Formula & Symmetry & System & Theory & Result & expt. \\
\hline
Hf₃Zr₂Si₄ & #14 & - & DFT (r2SCAN) & formation energy relative to the convex hull 0.0 meV per atom; cohesive energy per atom 6.38 eV/atom; density of states at the Fermi level 0.49 per eV per atom; bare electronic specific heat coefficient γ 10.26 mJ/(mol K²); ρ 8.52 g/cc; heat of formation with spin-orbit effects included -0.919 eV/atom & - \\
Sr4Ag2Au5 & P2/m & - & DFT (r2SCAN) & formation energy relative to the convex hull 57 meV per atom; cohesive energy per atom 3.35 eV/atom; density of states at the Fermi level 0.32 per eV per atom; bare electronic specific heat coefficient γ 8.4 mJ/(mol K²); ρ 8.82 g/cc; heat of formation with spin-orbit effects included -0.612 eV/atom & - \\
rutile-type ruthenium dioxide (RuO2) & - & - & PBEsol+DMFT & electronic heat capacity coefficient 13.854 mJ/(mol K²) & Sommerfeld coefficient 5.13 mJ/(mol K²) (from 1.1 to 10 K, from the heat capacity, on a single crystal) \\
MgCo & #129 & - & DFT (r2SCAN) & formation energy relative to the convex hull 76 meV per atom; cohesive energy per atom 3.14 eV/atom; density of states at the Fermi level 0.59 per eV per atom; bare electronic specific heat coefficient γ 2.76 mJ/(mol K²); ρ 4.47 g/cc & - \\
HfNb₃Cr₈ & #156 & - & DFT (r2SCAN) & formation energy relative to the convex hull 144 meV per atom; cohesive energy per atom 4.32 eV/atom; density of states at the Fermi level 0.58 per eV per atom; bare electronic specific heat coefficient γ 16.6 mJ/(mol K²); ρ 8.61 g/cc; heat of formation with spin-orbit effects included 0.141 eV/atom & - \\
M'-lutetium tantalate (LuTaO4) & - & - & DFT (r2SCAN) & lattice vibrational entropy at 50 K 9.6 J/(mol K); lattice vibrational entropy at 100 K 33.6 J/(mol K); lattice vibrational entropy at 200 K 82.2 J/(mol K); lattice vibrational entropy at 298 K 123.0 J/(mol K); lattice vibrational entropy at 600 K 211.8 J/(mol K); lattice vibrational entropy at 1000 K 284.4 J/(mol K) & - \\
YCu₄Ga & #65 & - & DFT (r2SCAN) & formation energy relative to the convex hull 0.0 meV per atom; cohesive energy per atom 4.08 eV/atom; density of states at the Fermi level 0.43 per eV per atom; bare electronic specific heat coefficient γ 6.12 mJ/(mol K²); ρ 7.63 g/cc & - \\
V₂Au & #12 & - & DFT (r2SCAN) & formation energy relative to the convex hull 71 meV per atom; cohesive energy per atom 4.31 eV/atom; density of states at the Fermi level 0.83 per eV per atom; bare electronic specific heat coefficient γ 5.88 mJ/(mol K²); ρ 11.14 g/cc; heat of formation with spin-orbit effects included -0.084 eV/atom & - \\
CoGa₂ & #225 & - & PBEsol+DMFT & electronic heat capacity coefficient 6.498 mJ/(mol K²) & - \\
H₂I₃ & #43 & - & r²SCAN+rVV10 & cohesive energy per atom 1.72 eV/atom; density of states at the Fermi level 0.49 per eV per atom; bare electronic specific heat coefficient γ 5.80 mJ/(mol K²); ρ 4.14 g/cc; heat of formation with spin-orbit effects included 0.072 eV/atom & - \\
MgTi₄Co₅ & #123 & - & PBEsol+DMFT & electronic heat capacity coefficient 37.00 mJ/(mol K²) & - \\
TiGeSe & P4/nmm & on the lattice of HfGeSe & PBEsol+DMFT & electronic heat capacity coefficient 1.458 mJ/(mol K²) & - \\
MgSnSe2 & R-3m & - & DFT (r2SCAN) & lattice vibrational entropy at 50 K 27.6 J/(mol K); lattice vibrational entropy at 100 K 71.2 J/(mol K); lattice vibrational entropy at 200 K 131.6 J/(mol K); lattice vibrational entropy at 298 K 169.2 J/(mol K); lattice vibrational entropy at 600 K 238.0 J/(mol K); lattice vibrational entropy at 1000 K 288.8 J/(mol K) & - \\
FePd₅Se & #123 & - & DFT (r2SCAN) & formation energy relative to the convex hull 29 meV per atom; cohesive energy per atom 4.15 eV/atom; density of states at the Fermi level 0.57 per eV per atom; bare electronic specific heat coefficient γ 9.38 mJ/(mol K²); ρ 10.07 g/cc & - \\
MoGeO₂ & #12 & (010) plane strained biaxially by -1% & PBEsol+DMFT & electronic heat capacity coefficient 3.028 mJ/(mol K²) & - \\
Ni2RhCu5 & C2/m & - & DFT (r2SCAN) & formation energy relative to the convex hull 66 meV per atom; cohesive energy per atom 4.21 eV/atom; density of states at the Fermi level 0.94 per eV per atom; bare electronic specific heat coefficient γ 17.76 mJ/(mol K²); ρ 9.68 g/cc & - \\
iron diantimonide (FeSb₂) & #140 & - & PBEsol+DMFT & electronic heat capacity coefficient 21.057 mJ/(mol K²) & - \\
Ti2Nb2C3 & C2/m & - & r²SCAN+DMFT at 600 K with a fixed double counting & magnetic-ion contribution to the states at the poorer edge of the DMFT gap (0 if there is no gap or a wide band sets it) 0.00 %; electronic heat capacity coefficient by DMFT 5.46 mJ/(mol K²) & - \\
Y₆AlS₅ & #12 & - & DFT (r2SCAN) & formation energy relative to the convex hull 34 meV per atom; cohesive energy per atom 5.53 eV/atom; density of states at the Fermi level 0.34 per eV per atom; bare electronic specific heat coefficient γ 9.7 mJ/(mol K²); ρ 4.49 g/cc & - \\
cubic Mn₃B₇O₁₃I boracite & - & - & r²SCAN+U & molar heat capacity at constant volume at 50 K 46 J/(mol K); molar heat capacity at constant volume at 100 K 115 J/(mol K); molar heat capacity at constant volume at 200 K 238 J/(mol K); molar heat capacity at constant volume at 298 K 334 J/(mol K); molar heat capacity at constant volume at 600 K 490 J/(mol K); molar heat capacity at constant volume at 1000 K 554 J/(mol K) & - \\
EuAsO₃ & #11 & - & DFT (r2SCAN) & formation energy relative to the convex hull 53 meV per atom; cohesive energy per atom 5.01 eV/atom; density of states at the Fermi level 0.86 per eV per atom; bare electronic specific heat coefficient γ 10.10 mJ/(mol K²); ρ 6.72 g/cc & - \\
CoMn₃B₂ & #42 & - & PBEsol+DMFT & electronic heat capacity coefficient 69.12 mJ/(mol K²) & - \\
SrTa₂Ir₂ & #139 & - & DFT (r2SCAN) & formation energy relative to the convex hull 0.0 meV per atom; cohesive energy per atom 6.93 eV/atom; density of states at the Fermi level 0.56 per eV per atom; bare electronic specific heat coefficient γ 6.55 mJ/(mol K²); ρ 13.01 g/cc; heat of formation with spin-orbit effects included -0.549 eV/atom & - \\
CaRuF₆ & #148 & - & DFT (r2SCAN) & lattice vibrational entropy at 50 K 25.6 J/(mol K); lattice vibrational entropy at 100 K 68.8 J/(mol K); lattice vibrational entropy at 200 K 148.8 J/(mol K); lattice vibrational entropy at 298 K 211.2 J/(mol K); lattice vibrational entropy at 600 K 337.6 J/(mol K); lattice vibrational entropy at 1000 K 436.0 J/(mol K) & - \\
monoclinic potassium hexachlorotellurate (K2TeCl6) & - & - & r²SCAN+rVV10 & molar heat capacity at constant volume at 50 K 99.0 J/(mol K); molar heat capacity at constant volume at 100 K 164.7 J/(mol K); molar heat capacity at constant volume at 200 K 205.2 J/(mol K); molar heat capacity at constant volume at 298 K 215.1 J/(mol K); molar heat capacity at constant volume at 600 K 222.3 J/(mol K); molar heat capacity at constant volume at 1000 K 223.2 J/(mol K) & - \\
BaZnAl & #187 & - & DFT (r2SCAN) & formation energy relative to the convex hull 74 meV per atom; cohesive energy per atom 2.57 eV/atom; density of states at the Fermi level 0.70 per eV per atom; bare electronic specific heat coefficient γ 4.98 mJ/(mol K²); ρ 4.24 g/cc & - \\
Ti₂VAu & #123 & - & PBEsol+DMFT & electronic heat capacity coefficient 12.888 mJ/(mol K²) & - \\
Mg4Rh7As6 & Im-3m & - & DFT (r2SCAN) & formation energy relative to the convex hull 0.0 meV per atom; cohesive energy per atom 4.36 eV/atom; density of states at the Fermi level 0.33 per eV per atom; bare electronic specific heat coefficient γ 13.4 mJ/(mol K²); ρ 7.96 g/cc & - \\
NaNbS₆ & #9 & - & DFT (r2SCAN) & lattice vibrational entropy at 50 K 24.8 J/(mol K); lattice vibrational entropy at 100 K 72.0 J/(mol K); lattice vibrational entropy at 200 K 160.8 J/(mol K); lattice vibrational entropy at 298 K 227.2 J/(mol K); lattice vibrational entropy at 600 K 357.6 J/(mol K); lattice vibrational entropy at 1000 K 457.6 J/(mol K) & - \\
WPt₃ & #123 & - & PET-OMAD-S (machine-learned potential) & lowest q = 0 optical phonon frequency ν_opt (minus sign if imaginary) 75.14 cm^-1; mean linear expansion coefficient α at 300 K 7.424 10⁻⁶/K; Grüneisen parameter at 300 K 2.323; Cp(300 K) 97.96 J/(mol K); entropy at 298.15 K 153.64 J/(mol K) & - \\
Ti₄N & #221 & - & DFT (r2SCAN) & formation energy relative to the convex hull 58 meV per atom; cohesive energy per atom 5.52 eV/atom; density of states at the Fermi level 0.64 per eV per atom; bare electronic specific heat coefficient γ 7.55 mJ/(mol K²); ρ 4.75 g/cc & - \\
Pt7Cu & Fm-3m & - & DFT (r2SCAN) & molar heat capacity at constant volume at 50 K 82.4 J/(mol K); molar heat capacity at constant volume at 100 K 152.0 J/(mol K); molar heat capacity at constant volume at 200 K 185.6 J/(mol K); molar heat capacity at constant volume at 298 K 192.8 J/(mol K); molar heat capacity at constant volume at 600 K 197.6 J/(mol K); molar heat capacity at constant volume at 1000 K 199.2 J/(mol K) & - \\